{"compound": "CaAuIn", "space_group": "Pnma", "method": "r2SCAN", "atomic volume [A^3/atom]": 24, "observed": "volume = 23.72 Å³/atom (diffraction)"}
{"compound": "K3Pb2PaO6", "space_group": "P-3m1", "method": "r2SCAN", "atomic volume [A^3/atom]": 20}
{"compound": "scheelite ScVO4", "method": "PBEsol", "atomic volume [A^3/atom]": 10, "observed": "ScVO4 (I41/amd): volume = 11.79 Å³/atom (296 K, diffraction)"}
{"compound": "RbEr(SO4)2", "space_group": "P-3", "method": "r2SCAN", "atomic volume [A^3/atom]": 16}
{"compound": "LaRhC2", "space_group": "Cc", "method": "r2SCAN", "atomic volume [A^3/atom]": 15}
{"compound": "RuCo4Ni", "space_group": "Amm2", "method": "SevenNet-l3i5 (machine-learned potential)", "atomic volume [A^3/atom]": 11}
{"compound": "Fe3Ni", "space_group": "Immm", "method": "r2SCAN", "atomic volume [A^3/atom]": 12}
{"compound": "RuAuZn2", "space_group": "P4/mmm", "method": "r2SCAN", "atomic volume [A^3/atom]": 14}